With r2SCAN+rVV10 with HSE06 band edges, we obtain for a missing Ca atom in ordered Sr$_{0.5}$Ca$_{0.5}$Te$_{0.5}$Se$_{0.5}$ in R3m an emission width at 300 K (electron capture at charge -1) of 0.33 eV.
With DFT-r2SCAN, we obtain for TiIr$_{4}$Zn$_{3}$ in I4/mmm a states at the Fermi level of 0.33 per eV per atom.
Calculations on HoMnO3 in Pnma with r2SCAN+U yield a mean spins with what they induce (Mn) of 4 μB.
Calculations on zinc orthosilicate in Fd$\bar{3}$m with DFT-r2SCAN yield a volume of 9.6 Å³/atom. Measurements on Zn2SiO4 (R-3) find a volume of 12.52 Å³/atom (diffraction).
Calculations on Ba4OF6 in P42/nmc with DFT-r2SCAN yield an electron density of states mass of 0.59 m_e, an effective density of conduction states at 300 K of 1.1e+19 per cm³, a distance to the next conduction band of 0.65 eV, a hole mass of 37 m_e, a hole density of states mass of 34 m_e and an effective density of valence states at 300 K of 5e+21 per cm³.
Calculations on Y$_{2}$ScO$_{3}$N in R3m with DFT-r2SCAN yield a shear modulus of 77 GPa and a Young's modulus of 200 GPa.
With DFT-r2SCAN, we obtain for RuAsP in Pmn21 an isochoric specific heat at 298 K of 0.315 J/(g K).
With r2SCAN + spin-orbit coupling, we obtain for p-type carriers in Ag$_{2}$P$_{2}$O$_{5}$F$_{2}$ in C2/c (remark: The holes are so heavy that they may hop rather than move in bands, which the calculation assumes) a Seebeck coefficient at 300 K (doping 1e+18 per cm³) of 731 μV/K, a Seebeck coefficient at 300 K (doping 1e+19 per cm³) of 533 μV/K, a Seebeck coefficient at 300 K (doping 1e+20 per cm³) of 336 μV/K and a Seebeck coefficient at 300 K (doping 1e+21 per cm³) of 146 μV/K.
Calculations on rhombohedral elemental antimony with r2SCAN+D3(BJ) yield a volume of 30.5 Å³/atom. Measurements on it find a volume of 30.14 Å³/atom (diffraction).
With DFT-PBEsol, we obtain for EuRhSi$_{3}$ in I4mm a resistivity at 300 K (a) of 20 μΩ cm and a resistivity at 300 K (c) of 47 μΩ cm.
Calculations on MgHfPd$_{2}$Ga$_{2}$ in P$\bar{3}$m1 with DFT-r2SCAN yield an absorption of a small sphere in water (400 to 700 nm) of 18 μm²/μm³ and an absorption of a small sphere in water (700 to 1350 nm) of 7.9 μm²/μm³.
With DFT-r2SCAN, we obtain for Y$_{3}$PtN in Cmcm an electrons outside the atoms per formula unit of 0.05.
With r2SCAN+rVV10, we obtain for C$_{16}$H$_{8}$F$_{8}$I$_{4}$S$_{2}$ in P$\bar{1}$ a field gradient Vzz (S) of -21.8 ×10²¹ V/m², a field gradient's asymmetry (S) of 0.70, a quadrupole coupling size (S) of 36.6 MHz and a highest NQR line (S) of 19.8 MHz.
Calculations on Na$_{4}$CoO$_{4}$ in P$\bar{1}$ with r2SCAN+U yield an electron mass (at 30° from a) of 25 m_e.
Calculations on a (11$\bar{2}$0)-cut slab of Sc$_{2}$SnN (about 10 Å thick (on the ordered crystal's own axes)) with DFT-PBEsol yield a work function of 3.14 eV.
Calculations on LaY6Sc2 in P-62m with DFT-r2SCAN yield a mean Bader basin volume (La) of 44.2 Å³, a mean Bader basin volume (Y) of 29.3 Å³ and a mean Bader basin volume (Sc) of 34.2 Å³.